Computed values

At the r2SCAN level, the ruthenium 3d core state in marcasite-type As2Ru (reference: ruthenium, in space group 194) shows a binding energy relative to the valence band maximum of 279.51 eV, a core-level binding energy shift of -0.49 eV, a ΔBE (initial-state contribution) of -0.99 eV and a final-state contribution to the core-level shift of 0.51 eV.

According to r2SCAN, MgNiZn3 intermetallic (No. 1) has a wavelength of the reflectance dip of 550 nm and a reflectance at the dip minimum of 60 %.

At the PBEsol level, Ag2SnPbTe4 (silver tin lead telluride) (No. 42) shows a mean atomic volume of 35.3 Å³/atom.

At the r2SCAN+rVV10 level, a chalcopyrite CuBS2(101)/orthorhombic MgTi2O5(110) junction shows a work of separation of 0.71 J m-2, a minimum distance across the interface d_min of 1.94 angstrom and an interface dipole Δ of 0.70 eV.

At the vdW-DF3-opt1 level, NbGe2 (niobium germanide) (No. 153) shows a density of states within about 0.4 eV of the Fermi energy of 0.358 states/eV per atom.

At the GW (G₀W₀@r2SCAN) level, Na4CdP2 (sodium cadmium phosphide) (No. 166) shows a calculated bandgap of 1.95 eV.

According to HSE06, ScF3 (Pm-3m) has a mean atomic volume of 16.4 Å³/atom. When it is measured, the volume is 16.15 Å³/atom (300 K, diffraction).

At the HSE06 with spin–orbit coupling level, p-type conduction in C4H5AgN4S2 (No. 2) shows a Seebeck coefficient S at T = 600 K and doping concentration 1e+18 cm⁻³ of 715 μV/K, a Seebeck coefficient S at T = 600 K and doping concentration 1e+19 cm⁻³ of 516 μV/K, a Seebeck coefficient S at T = 600 K and doping concentration 1e+20 cm⁻³ of 317 μV/K and a Seebeck coefficient S at T = 600 K and doping concentration 1e+21 cm⁻³ of 109 μV/K.

At the r2SCAN with HSE06 band edges level, nitrogen on the sulfur site (NS) in Bi3In5S12 (bismuth indium sulfide) (No. 12) (crystallographic site 4i, (x, y, z) = (0.19, 0, 0.35)) (remark: further charges may be stable) shows a no-phonon line energy for electron trapping by the defect in charge state 0 of 1.54 eV, a relaxation energy E_rel (electron capture, initial charge 0) of 0.66 eV, an average phonon energy ⟨ħω⟩ for electron trapping at a defect of charge 0 of 23 meV, a HR factor S, lower limit (e⁻ capture, charge state 0) of 28.9, a classical barrier for nonradiative electron capture in the 0 charge state of 0.29 eV and an Eem (radiative e⁻ capture, initial charge 0) of 0.88 eV.

According to r2SCAN+U, Y2V2O7 (yttrium vanadium oxide) (No. 2) (T/K = 600) has a lattice thermal conductivity (κl) along [100] of 3.4 W m⁻¹ K⁻¹, a lattice thermal conductivity κl in the b direction of 3.2 W m⁻¹ K⁻¹ and a lattice part of the thermal conductivity along c of 3.4 W m⁻¹ K⁻¹.

According to r2SCAN, AlInLi2S3Se (No. 1) has a me* of 0.37 m₀.

According to r2SCAN, BaRhIn (Pnma) has a plasma frequency ωp of 3.29 eV, an rms electron group velocity at EF of 4.52 ×10⁵ m/s, a product of resistivity and mean free path of 21.5 ×10⁻¹⁶ Ω m², a ħω_p,min of 3.03 eV, a largest principal plasma frequency of 3.71 eV and a figure of merit ρλ along the optimal transport axis of 16.9 ×10⁻¹⁶ Ω m².